## VWSi4 (space group P4/mmm)
PET-OMAD-S (machine-learned potential) results
bulk modulus B0: 194 GPa

## fcc copper, at 6 GPa
PET-OMAD-S (machine-learned potential) results
Voigt–Reuss–Hill shear modulus: 59.87 GPa
Young's modulus E in the Hill approximation: 161.9 GPa
elastic constant C11: 221.9 GPa
elastic constant C12: 163.7 GPa
elastic constant C44: 96.63 GPa
isotropic Poisson ratio (VRH): 0.353
experimental value: Cu (Fm-3m) at ambient pressure: shear modulus = 46 GPa (99.90% pure), C11 = 170.2 GPa (single crystal); Cu (cubic, Fm-3m) at ambient pressure: C12 = 121.4 GPa (single crystal, 298 K), C44 = 75.4 GPa (single crystal, 298 K); Cu (fcc, Fm-3m) at ambient pressure: Young's modulus = 120 GPa, Poisson's ratio = 0.3437 (300 K, electromagnetic acoustic resonance)

## TiMo3Al2C2 (space group P3m1)
GGA-PBEsol results
density of states within about 0.2 eV of the Fermi energy: 0.374 states/eV per atom
Voigt–Reuss–Hill shear modulus: 127.9 GPa
Young's modulus E in the Hill approximation: 313.8 GPa
elastic constant C11: 347.8 GPa
elastic constant C12: 88.72 GPa
elastic constant C13: 130.9 GPa

## Hg6PAs3 (space group R-3m), on the lattice of Cd6PAs3
DFT-LDA results
calculated bandgap: 0.00 eV

## ZrCu2Zn3P4 (space group P2/m)
HSE results
calculated bandgap: 0.00 eV

## TlBiSe2 (space group R-3m)
revPBE results
calculated bandgap: 0.43 eV

## Ca2Ti2MnO8 (space group C2/m)
HSE results
net magnetic moment μ: 0.23 μ_B/atom

## Na2SiO3 (space group Cmc21)
r²SCAN results
net magnetic moment μ: 0.00 μ_B/atom

## ZrTi3O8 (space group Pm)
HSE results
calculated largest eigenvalue gap in the neighborhood of the Fermi level: 4.556 eV
calculated gap between the highest occupied and lowest unoccupied levels: 4.556 eV

## Y2(PO4)F3 (space group P21/m)
r²SCAN results
calculated bandgap: 6.39 eV

## KNaCa2(BO3)2 (space group P-6)
r²SCAN results
electronic part of the relative permittivity (εel): 2.69
lowest optical phonon frequency: 75 cm⁻¹
maximum zone-center phonon frequency with LO-TO splitting: 1347 cm⁻¹
polar coupling factor 1/ε(∞) − 1/ε(0): 0.262

## K2LiFeO4 (space group C2)
r²SCAN results
largest site-resolved magnetic moment: 2.07 μ_B
magnetization: 0.00 T
magnetic energy difference ΔE = E_other − EFM (lowest-energy other order): -5 meV per magnetic atom

## 4H-tin disulfide, freestanding sheet, 3 layers
PBEsol+D3(BJ) results
cleavage energy Ecl: 0.53 J m-2

## LiMnP (space group P4222)
r²SCAN results
V/N: 16.1 Å³/atom

## VO (space group Pmmn)
r2SCAN+rVV10 results
electron effective mass for density of states calculations: 1.94 mₑ
electron effective mass in the lightest direction: 0.50 mₑ
heaviest principal electron mass: 1.97 mₑ
CB to CB+1 separation ΔE at the CBM k-point: 0.03 eV
m*_DOS,h: 10.06 mₑ
smallest principal effective mass of holes: 1.86 mₑ

## Ti2W3Ni (space group P4/mmm)
r²SCAN results
formation energy per atom: -0.14 eV/atom

## 2H-SiGe, -1.2% uniaxial strain along [11-20]
GGA-PBEsol results
average transverse strain: 0.225 %

## NaScS2 (space group R-3m)
r2SCAN+rVV10 results
lowest zone-center optical phonon frequency: 152 cm⁻¹
maximum zone-center phonon frequency with LO-TO splitting: 390 cm⁻¹

## thallium antimonide (space group Fm-3m), wavelength: 633, thickness: 10
r2SCAN, from the optical spectrum results
plasma frequency of the Drude term: 8.68 eV

## minrecordite (CaZnC2O6)
PBE0@PBE results
calculated bandgap: 7.02 eV

## CsRbBr5Cl (space group Pmn21)
r2SCAN+rVV10 results
net magnetic moment μ: 0.00 μ_B/atom

## alpha-vanadium pentoxide, freestanding sheet, 2 layers
PBE+D3(BJ) results
cleavage energy Ecl: 0.42 J m-2

## Cs3Zn4Sb5O18 (space group C2/m)
r2SCAN+rVV10 results
formation energy per atom: -1.68 eV/atom

## U5CS3 (space group P63/mcm)
r²SCAN results
net magnetic moment μ: 0.31 μ_B/atom